At the DFT (r2SCAN) level, Zr2Zn3Al3 (Pmmm, No. 47) shows a modulus of elasticity in shear of 83.1 GPa, a Young's modulus E of 199 GPa, a Poisson ratio (ν) of 0.20, a ρ_calc of 5.74 g/cm^3, an incompressibility K of 111 GPa and an A^U of 0.04.
At the r²SCAN with spin–orbit coupling level, electron carriers in YBS3 (P21/c, No. 14) shows a S at carrier concentration 1e+18 cm⁻³ and T = 900 K of -734 μV K⁻¹, a S at carrier concentration 1e+19 cm⁻³ and T = 900 K of -536 μV K⁻¹, a S at carrier concentration 1e+20 cm⁻³ and T = 900 K of -339 μV K⁻¹ and a S at carrier concentration 1e+21 cm⁻³ and T = 900 K of -148 μV K⁻¹.
Experiment gives unstrained MgAl2O4 (Fd-3m) a volume of 9.42 Å³/atom (diffraction). At the rigid-ion Morse (force field) level, normal spinel magnesium aluminum oxide ((111)-plane biaxial strain: -2.4%) shows a V/N of 9.1 Å³ per atom.
According to r²SCAN+rVV10 with HSE06 band edges, Fd-3m TiW(100) [bcc (100)] on F-43m BP(100), fit 2 (remark: this method failed a lab check: a barrier's change between two metals on one substrate) has an electron Schottky barrier of 0.766 eV and a hole Schottky barrier of 1.18 eV.
At the DFT (r2SCAN) level, Na3YbF7 (Cm, No. 8) shows a DOS at E_F with SOC of 0.18 per eV per atom.
At the DFT (r2SCAN) level, AgMn31N32 (I4/mmm) shows a ρ_calc of 6.31 g/cm^3, a formation energy ΔE_cp relative to the most competing phases of 46 meV per atom, a cohesive energy of 4.53 eV/atom and an electronic DOS g(E_F) of 0.28 per eV per atom.
According to DFT (r2SCAN), TaNbV2Ni2 (Amm2, No. 38) has a V–Ni nearest-neighbor distance of 2.36 Å, a smallest vanadium–vanadium separation d_min of 2.36 Å, a smallest nickel–nickel separation d_min of 2.40 Å, a Ta–Ni nearest-neighbor distance of 2.73 Å and a Nb–Ni nearest-neighbor distance of 2.78 Å.
At the r²SCAN+rVV10 level, CuInTe2(110) [I-42d] grown on AgGaTe2(110) [I-42d] shows an interfacial work of separation of 0.86 J/m^2, a minimum distance across the interface of 2.58 Å and an interface dipole barrier of -0.08 eV.